[r2SCAN+rVV10] Be(NH₂)Br (#20): exfoliation energy (E_exf) = 12.9 meV/Å^2
[GGA-PBE] cesium monoxide (#205): calculated lowest direct bandgap = 1.00 eV [experiment: Cs2O (R-3m): smallest direct gap 2.2 eV (powder, 4.2 K, optical absorption)]
[GGA-PBE] alpha-silicon nitride (#159), carbon-on-nitrogen substitution (C_N) (site 3 of 4), 1 in 16: energy of substitution = 3.5 eV
[r²SCAN] Ti₂Ta₃C₃N₂ (#139): crystal density = 11.07 g/cc, energy relative to competing phases = 37 meV per atom, E_coh = 7.72 eV per atom
[PET-OMAD-S (machine-learned potential)] YScTa₂O₈ (#3): average volume per atom = 12 Å³/atom
[r2SCAN+rVV10] BaZnBr₄ (#52): crystal density = 4.46 g/cc, energy relative to competing phases = 2 meV per atom, E_coh = 3.42 eV per atom
[r2SCAN, of the electrons alone, at long wavelengths] TlC₂O₂ (#12): double refraction = 0.529, index of refraction = 2.078
[GGA-PBE] ZrRuGa (P-62m): net magnetic moment μ = 0.0 μB per atom
[GGA-PBEsol] Au (Fm-3m), at 1.5 GPa: B0 = 185 GPa [experiment: Au (Fm-3m) at ambient pressure: bulk modulus 165 GPa (typical value)]
[an independent-particle absorption spectrum (r2SCAN+rVV10, shifted to HSE06's gap)] RbAuS (Cmcm), gap: HSE06, wavelength: 589, thickness: 500: calculated offset of the absorption edge above Eg = 0.55 eV, polarization anisotropy of the absorption onset = 0.28 eV, abs. coeff. (589 nm) = 0.00 per μm, photovoltaic efficiency limit for an absorber thickness of 500 nm = 1.9 %, real part of the complex refractive index at 589 nm = 2.27, Δn(589 nm) = 0.450
[r²SCAN] BeSb₂ (#141): crystal density = 5.35 g/cc, energy relative to competing phases = -5 meV per atom, E_coh = 2.97 eV per atom, DOS(EF) = 0.02 per eV per atom
[GGA-PBE] CdHgS₂ (#160): length of lattice vector a = 4.217 Å, c = 20.61 Å, crystal density = 5.920 g/cc, mean nearest-neighbour distance = 2.575 Å
[GGA-PBEsol] KNaF₂ (#123): average volume per atom = 16 Å³/atom
[r²SCAN] Sr4Co2Ti2O11 (I4/mmm): average volume per atom = 12 Å³/atom
[PET-OMAD-S (machine-learned potential)] carbon (#227), -0.8% biaxial strain in the (001) plane: average volume per atom = 6 Å³/atom [experiment: unstrained C (Fd-3m): volume 5.67 Å³/atom (293 K, diffraction)]
[optB86b-vdW] thorium nitride bromide (#129): average volume per atom = 21 Å³/atom
[r2SCAN+rVV10] Li₂PdGa (#216), (100) facet: surface energy per unit area = 1.2 J m-2
[r2SCAN+rVV10] FrFeSe₂ (#15): max. atomic moment = 3.37 μB, spontaneous magnetization = 0.00 T, energy of the lowest non-ferromagnetic order relative to the ferromagnetic state = -570 meV per magnetic atom
[r2SCAN+rVV10] K₂UO₃(O₂) (#71): net magnetic moment μ = 0.0 μB per atom
[r²SCAN] CaAlSi (P63/mmc): crystal density = 2.36 g/cc, E_coh = 3.88 eV per atom, DOS(EF) = 0.339 per eV per atom
[r²SCAN] CsTe₂O₆ (#166): crystal density = 5.66 g/cc, energy relative to competing phases = -98 meV per atom, E_coh = 3.76 eV per atom
[r2SCAN+D4] In₂MgZnSi₂N₆ (#1), 1 + 1 superlattice: conduction-band effective mass = 0.27 m0
[DFT-LDA] gallium(II) telluride, two-dimensional structure, two layers, turned 180°, Te over Ga: calculated direct gap Eg,dir = 1.218 eV
[r2SCAN+U] LiCuO (#139): enthalpy of formation = -1.4 eV per atom [experiment: formation enthalpy -1.354 eV/atom (powder, 298 K, oxide melt drop solution calorimetry)]